crystal	symmetry	case	method	remark	result	experiment
BaPd(IO3)4	P1	-	HSE06 hybrid DFT	-	calculated VBM–CBM gap 3.9 eV	band gap = 1.97 eV (UV-vis diffuse reflectance)
intermetallic Ni3Zn5	I4/mmm	-	r2SCAN meta-GGA	-	color coordinate L* 75; CIELAB a* 10; b* value 5; C*ab 11	-
W2TeSe2S	P3m1	-	r2SCAN+rVV10	-	stiffness coefficient c11 199 GPa; stiffness coefficient c12 43.5 GPa; stiffness coefficient c13 11.3 GPa; stiffness coefficient c33 50.5 GPa; stiffness coefficient c44 16.6 GPa; stiffness coefficient c14 -0.1 GPa	-
HfSnPt2S8	C2/c	-	r2SCAN meta-GGA	-	density 6.027 g/cm3; average nearest-neighbor distance 2.429 Å; lattice parameter a 12.77 Å; lattice constant b 7.030 Å; length of lattice vector c 12.29 Å; β (conventional cell) 109.4 degrees	-
Rb3PbNp2O9	P-3m1	-	r2SCAN+U	-	E_hull 43 meV per atom; density 7.44 g/cm3	-
VPt4S3Se7	Cm	isolated sheet, 1 layer	rVV10	doubtful	CBM depth below vacuum 4.9 eV	-
calcium copper selenide (CaCu2Se2)	P-3m1	-	DFT (PBEsol)	-	heat of formation -0.8 eV/atom	-
iron aluminum boride (Fe10AlB3)	Fm-3m	-	r2SCAN meta-GGA	-	principal EFG component Vzz at the Al site 0.00 ×10²¹ V/m²; principal EFG component Vzz at the B site 0.29 ×10²¹ V/m²; (Vxx − Vyy)/Vzz at the B site 0.00; magnitude of the B quadrupole coupling constant 0.283 MHz; highest-frequency B NQR line 0.142 MHz	-
mercury molybdenum selenide (HgMoSe2)	P-6m2	-	r2SCAN+rVV10	-	density 8.00 g/cm3; decomposition energy (negative if stable) 47 meV per atom; cohesive energy (E_coh) 3.56 eV/atom	-
tantalum tungsten boride (TaWB2)	Pmc2_1	-	r2SCAN meta-GGA	-	principal EFG component Vzz at the Ta site -2.66 ×10²¹ V/m²; (Vxx − Vyy)/Vzz at the Ta site 0.62; magnitude of the Ta quadrupole coupling constant 204 MHz; highest-frequency Ta NQR line 41.9 MHz; principal EFG component Vzz at the W site -4.26 ×10²¹ V/m²; (Vxx − Vyy)/Vzz at the W site 0.91	-
magnesium cadmium telluride (MgCd4Te5)	R3m	lithium incorporated on the magnesium sublattice	HSE06 hybrid DFT	-	(+1/0) CTL above the VBM 0.07 eV; (+1/0) CTL below the CBM 1.72 eV; (0/-1) CTL above the VBM 0.09 eV; (0/-1) CTL below the CBM 1.69 eV	-
sodium indium iodide (NaInI4)	P2_1/c	(001) surface, top layer I, then I and Na	r2SCAN+rVV10	-	surface energy γ 0.1 J m⁻²	-
intermetallic TiPt2Zn2	C2/m	-	SevenNet-l3i5 (machine-learned potential)	-	lowest optical-branch frequency at the BZ center (negative for an imaginary mode) 94.45 cm^-1	-
intermetallic Ag2Al	P2_1/m	(010) surface, 10.4 Å film	HSE06 hybrid DFT	doubtful	density of states within about 0.2 eV of the Fermi energy 0.237 states/eV per atom	-
LiInP2Se6	C2	-	r2SCAN+rVV10	-	electron affinity (EA) of a single layer 4.22 eV; monolayer thickness excluding van der Waals radii 3.47 Å; single-layer strain on separation from the parent crystal 0.0 %; stacking period per layer in the parent crystal 6.83 Å; closest atomic contact between neighboring layers 3.95 Å	-
cubic Ir(111) with a cubic LaPt2(111) overlayer	-	-	r2SCAN+rVV10	-	work of interfacial separation 3.81 J m⁻²; minimum atom–atom distance between film and substrate 2.72 Å; V_CPD -1.67 eV	-
potassium sodium tungsten oxide (K6Na6WO6)	R-3	-	r2SCAN meta-GGA	-	magnetic moment per atom 0.0 μ_B/atom	-
nickel titanium oxide (NiTi2O5)	C2/c	at 300 K	r2SCAN+U	-	phonon thermal conductivity (κph) 8.7 W m-1 K-1; lattice thermal conductivity without isotope scattering 8.7 W m-1 K-1; κL at 100 nm grain size 5.8 W m-1 K-1; phonon thermal diffusivity 2.9 mm²/s; volumetric heat capacity at constant volume 2.95 MJ/(m³ K); heat-capacity-weighted anharmonic linewidth (% of frequency) 2.3	-
monoclinic FeNbO4	P2/c	+2% biaxial strain in the (001) plane, other dimensions held	r2SCAN meta-GGA	doubtful	electron effective mass m* 3.47 m₀	-
cadmium palladium fluoride (CdPdF6)	R-3	silver incorporated on the cadmium sublattice	r2SCAN with HSE06 band edges	-	(0/-1) CTL above the VBM 2.68 eV; (0/-1) CTL below the CBM 1.41 eV	-
C9H14N2O2	P-1	-	r2SCAN+rVV10	-	splitting of the top two valence bands 0.16 eV	-
calcium aluminum niobium oxide (Ca2AlNbO6)	R3	-	G0W0 from r2SCAN (with r2SCAN's spin-orbit coupling added)	-	calculated direct QP gap (G₀W₀+SOC) 6.23 eV; calculated Eg,dir − Eg (G0W0+SOC) 0.01 eV	-
C6H4N2S2	P2_1/c	-	r2SCAN+rVV10	-	principal EFG component Vzz at the N site -8.44 ×10²¹ V/m²; (Vxx − Vyy)/Vzz at the N site 0.16; magnitude of the N quadrupole coupling constant 4.17 MHz; highest-frequency N NQR line 3.29 MHz; principal EFG component Vzz at the S site 15.5 ×10²¹ V/m²; (Vxx − Vyy)/Vzz at the S site 0.47	-
orthorhombic SrZnO2(001) with a cubic CsCl(110) overlayer	-	-	r2SCAN+rVV10	-	work of interfacial separation 0.91 J m⁻²; minimum atom–atom distance between film and substrate 2.65 Å; dipole potential step across the interface -1.50 eV	-